First-principles data

Na$_{3}$WO$_{4}$Cl (space group P4/nmm, No. 129) was studied in r2SCAN+D4, where its atomic volume equals 16.3 Å^3/atom. When Na3WO4Cl (P4/nmm) is measured, the volume is 16.83 Å³/atom (293 K, diffraction). Within r2SCAN+U, K2UI2Cl4 (space group C2/m) is found to have a J$_{s}$ of 0.069 T. Within r2SCAN + spin-orbit coupling, negative charge carriers (e⁻) in kappa-gallium(III) oxide is found to have a maximum power factor per unit relaxation time (PF/τ) at 300 K of 2.1 ×10¹⁰ W/(m K² s), a maximum power factor per unit relaxation time (PF/τ) at 600 K of 5.8 ×10¹⁰ W/(m K² s) and a maximum power factor per unit relaxation time (PF/τ) at 900 K of 10 ×10¹⁰ W/(m K² s). Ba$_{4}$As$_{2}$HBr (space group R$\bar{3}$m, No. 166) (+1.5% isotropic strain within the (0001) plane) was studied in DFT (r2SCAN), where its lowest optical phonon frequency at Γ (imaginary shown as negative) equals 33.59 1/cm, its one-third of the trace of the high-frequency dielectric tensor equals 5.840 and its static refractive index n(0) averaged over directions equals 2.417. Within r2SCAN with HSE06 band edges, the Cd self-interstitial (Cd$_\text{i}$) in cadmium beryllium oxide (Cd$_{2}$BeO$_{3}$) (space group Cmc2$_{1}$, No. 36) (remark: further charges may be stable) is found to have a transition level ε(+/2+) measured from the VBM of 2.03 eV, a transition level ε(+/2+) measured down from the CBM of 0.12 eV, a transition level ε(0/+) measured from the VBM of 2.12 eV and a donor ionization energy (0/+) of 0.03 eV. Ca2TeSe (space group R-3m) was studied in r2SCAN+rVV10, where its ΔE(VB1–VB2) equals 0.00 eV. Within r2SCAN+rVV10, AgBa₃N (space group P6₃/mmc) (remark: elastically unstable) is found to have a single-crystal elastic constant C11 of 27.6 GPa, a single-crystal elastic constant C12 of 16.8 GPa, a single-crystal elastic constant C13 of 4.7 GPa, a single-crystal elastic constant C33 of 50.6 GPa and a single-crystal elastic constant C44 of -13.9 GPa. Mg2Cu3Sb (space group R-3m) was studied in DFT (r2SCAN), where its density equals 6.126 g/cm^3, its mean NN distance equals 2.706 angstrom, its a equals 5.119 angstrom, its c lattice constant equals 12.94 angstrom and its average Sb-site bond length (6 nearest neighbors) equals 2.614 angstrom. Within r2SCAN+rVV10, glassy Ge$_{25}$Sb$_{20}$Te$_{55}$ (remark: a learned potential made the glass) is found to have a harmonic specific heat at 100 K of 0.180 J/g·K, a harmonic specific heat at 150 K of 0.200 J/g·K, a harmonic specific heat at 200 K of 0.209 J/g·K, a harmonic specific heat at 250 K of 0.213 J/g·K, a harmonic specific heat at 300 K of 0.216 J/g·K and a harmonic specific heat at 400 K of 0.218 J/g·K. Zr$_{3}$GeP (space group P$\bar{1}$, No. 2) was studied in DFT (r2SCAN), where its calculated bandgap equals 0.00 eV. Within DFT (r2SCAN), Cs2LiGaF6 (space group Fm-3m) is found to have a density of 4.871 g/cm^3, a mean NN distance of 2.188 angstrom, an a of 8.538 angstrom and an average Cs-site bond length (12 nearest neighbors) of 3.026 angstrom. potassium palladium aluminum fluoride (KPdAlF$_{6}$) (space group P312, No. 149) was studied in DFT (r2SCAN), where its energy above the ground-state hull equals 29 meV/atom, its atomization energy per atom equals 4.41 eV atom⁻¹ and its density equals 3.42 g/cm^3.